Simulation summary

* As2GaIn3Sb2 (#25): r2SCAN volume per atom 30.2 Å³/atom
* As2Li3Sc (#164): r2SCAN volume per atom 15.9 Å³/atom
* CdHg3S4 (#160), +2.4% uniaxial strain along [1-100]: r2SCAN volume per atom 26.1 Å³/atom
* Ag2LaO4 (#88), -1.5% biaxial strain in the (001) plane: PBEsol volume per atom 13.2 Å³/atom
* orthorhombic Cu3Ge: HSE06 volume per atom 12.8 Å³/atom
* Ag2AlZn2 (#139): r2SCAN+SOC volume per atom 15.8 Å³/atom
* Mg4Sc5Zr (#123): r2SCAN volume per atom 23.5 Å³/atom
* Cs2F8PaTl (#119): r2SCAN volume per atom 21.3 Å³/atom
* AuTa8 (#139): r2SCAN volume per atom 17.9 Å³/atom
* Sr10Mg5W2Mo3O30 (C2/m): r2SCAN volume per atom 12.3 Å³/atom
* CCl4 (C2/c): rVV10 volume per atom 23.8 Å³/atom
* Heusler CrFe2Ga (#225): r2SCAN volume per atom 12.2 Å³/atom; vs expt.: volume 12.35 Å³/atom (diffraction)
* C18H10Cl2O2S2 (#2), +1.5% uniaxial strain along [100]: rVV10 volume per atom 11.0 Å³/atom; vs expt.: unstrained C18H10Cl2O2S2 (P-1): volume 11.20 Å³/atom (130 K, diffraction)
* HfPo (#194): PBEsol+SOC volume per atom 24.6 Å³/atom; vs expt.: volume 23.95 Å³/atom (diffraction)
* BiCaFe2O6 (#146), spins alternating (0001) planes: PBEsol volume per atom 11.1 Å³/atom
* CeH2NiSi (#194): r2SCAN volume per atom 11.6 Å³/atom
* AgGa4Rh5 (#123): r2SCAN volume per atom 14.0 Å³/atom
* ClEuF (#129), +2% uniaxial strain along [001]: r2SCAN volume per atom 19.4 Å³/atom
* C15 TaV2, -1% uniaxial strain along [110]: HSE06 volume per atom 14.8 Å³/atom; vs expt.: unstrained TaV2 (Fd-3m): volume 15.29 Å³/atom (diffraction)
* perovskite CoF3Rb: vdW-DF2 volume per atom 15.1 Å³/atom
* ZrCoBN (P4/nmm): r2SCAN volume per atom 10.1 Å³/atom
* IrO6Ta2 (#164): LDA volume per atom 10.0 Å³/atom
* BaAu3 (Pmmm): r2SCAN volume per atom 27.9 Å³/atom
* Co3Si5W (#119): GFN1-xTB (tight binding) volume per atom 14.4 Å³/atom
* GaInNiO4 (#15): r2SCAN+U volume per atom 11.4 Å³/atom
* CaFeO4Sc (#91): r2SCAN+U volume per atom 12.5 Å³/atom
* Zr2Pd4Pt3 (C2/m): r2SCAN volume per atom 16.2 Å³/atom
* BaNa2O7Pa2 (#139): r2SCAN volume per atom 16.4 Å³/atom
* CuGe2SrZn (#119): r2SCAN volume per atom 19.2 Å³/atom
* CdPb3Te4 (#12): r2SCAN volume per atom 33.1 Å³/atom
* MgNi6Sn6 (P6/mmm): r2SCAN volume per atom 16.2 Å³/atom
* C4H4GaI3N2 (P-1): rVV10 volume per atom 19.1 Å³/atom; vs expt.: volume 19.56 Å³/atom (123 K, diffraction)